When Na2Nb4O11 [R-3c] is calculated with r²SCAN, the volume is 12.1 Å3/atom. In the lab, Na2Nb4O11 (C2/c) shows a volume of 12.01 Å³/atom (diffraction).
We ran r²SCAN+rVV10 on Tl4In4(BH4)I7 [Pm] and found that its volume is 29.5 Å3/atom.
We ran r²SCAN on Ti4CAs2 [Pbam] and found that its volume is 15.3 Å3/atom.
We ran r²SCAN+rVV10 on a random substitutional alloy of HfxZr1−xS3 (x = 0.5) [P21/m] and found that its volume is 20.7 Å3/atom.
We ran r²SCAN+rVV10+SOC on GeF4 [I-43m] and found that its volume is 14.6 Å3/atom. Experiment gives GeF4 (I-43m) a volume of 16.50 Å³/atom (diffraction).
When GaZr4N4 [R3m] is calculated with r²SCAN, the volume is 13.3 Å3/atom.
When Ti3NiCu2 [P-3m1] is calculated with PBEsol, the volume is 13.7 Å3/atom.
We ran LDA on Nb5Mo [Cmmm] (uniaxial [010] strain of -3.6%) and found that its volume is 16.7 Å3/atom.
We ran HSE06 on VTiCN [R3m] (under an applied pressure of 2.5 GPa) and found that its volume is 9.0 Å3/atom.
We ran r²SCAN on La2Cu15Al2 [R-3m] and found that its volume is 14.3 Å3/atom.
When Ga2PaCl8 [C2/m] is calculated with r²SCAN+rVV10, the volume is 27.7 Å3/atom.
We ran r²SCAN on ordered Rb0.5Na0.5Br [R-3m] and found that its volume is 33.3 Å3/atom.
We ran r²SCAN+U+rVV10 on CsMgTiBr6 [C2] and found that its volume is 35.9 Å3/atom.
We ran r²SCAN on La3Ga3Cr2O12 [Ia-3d] and found that its volume is 12.7 Å3/atom.
When BiRhO3 [Pnma] is calculated with r²SCAN, the volume is 12.2 Å3/atom.
We ran r²SCAN on Sc3HfAg4 [I4/mmm] (I4/mmm atomic arrangement with 42% mixed pairs) and found that its volume is 19.8 Å3/atom.
When GaAlNP [R3m] (under an applied pressure of 6 GPa) is calculated with PBEsol, the volume is 14.7 Å3/atom.
When ScRhNiCd [F-43m] is calculated with HSEsol, the volume is 15.2 Å3/atom.
When Hg4Zn2S3Se3 [P3m1] ((0001) plane strained biaxially by -2.25%) is calculated with PBEsol, the volume is 24.2 Å3/atom.
We ran MACE-MPA-0 (machine-learned potential) on Pd4Sn [Fdd2] and found that its volume is 16.5 Å3/atom.
We ran PET-MAD-S 1.6 (machine-learned potential) on Pt4Ag2InGa [P4/mmm] (-1% biaxial strain in the (001) plane) and found that its volume is 16.0 Å3/atom.
When MnAg2Au8 [C2/m] is calculated with r²SCAN, the volume is 17.3 Å3/atom.
We ran r²SCAN on RbNdTa2O7 [P4/mmm] and found that its volume is 15.2 Å3/atom.
When Mg3BN3 [P4/mmm] is calculated with SevenNet-0 (machine-learned potential), the volume is 10.9 Å3/atom. Measurements on Mg3BN3 (P63/mmc) find a volume of 12.46 Å³/atom (diffraction).
We ran PBEsol on CoPt2Ni [P2/m] (-1.2% biaxial strain in the (001) plane) and found that its volume is 12.9 Å3/atom.
When Ir2Ni [P-3m1] is calculated with HSE12s, the volume is 12.9 Å3/atom.
We ran HSE06+D3 on BeTe [F-43m] and found that its volume is 21.3 Å3/atom.
When Mg2HfAu2Ga2 [R-3m] is calculated with PET-OMat-S (machine-learned potential), the volume is 19.0 Å3/atom.
We ran r²SCAN on AgSbTe [Pnma] and found that its volume is 33.3 Å3/atom.
When Sc2InN3 [P-3m1] (+1% uniaxial strain along [0001]) is calculated with PET-OMat-S (machine-learned potential), the volume is 12.1 Å3/atom.
When VRh2Ir [Cmcm] is calculated with r²SCAN, the volume is 13.5 Å3/atom.
We ran r²SCAN on ZnAgCu [I4mm] and found that its volume is 14.1 Å3/atom.